Laboratory data

Measurements on TbRhIn5 (P4/mmm, 7 atoms per cell, single crystal, single-crystal X-ray diffraction) yield a unit cell volume of 157 Å³.

Measurements on GdC2 (I4/mmm, Z = 2, diffraction) yield a unit cell volume of 87 Å³.

Measurements on C6H7O4NICl (P-1, 40 atoms per cell, 298 K, diffraction) yield a unit cell volume of 476 Å³.

By experiment, one obtains for RhSn (FeSi type (B20), P213, Z = 4, X-ray diffraction) a unit cell volume of 135 Å³.

By experiment, one obtains for TbCo2Ge2 (I4/mmm, 10 atoms per cell, diffraction) a unit cell volume of 160 Å³.

By experiment, one obtains for Fe2B (CuAl2 type (C16), I4/mcm, Z = 4) a unit cell volume of 110 Å³.

Measurements on K3AuO (Pm-3m, Z = 1, diffraction) yield a unit cell volume of 144 Å³.

By experiment, one obtains for Au2Pb (C15 Cu2Mg type, Fd-3m, 24 atoms per cell) a unit cell volume of 502 Å³.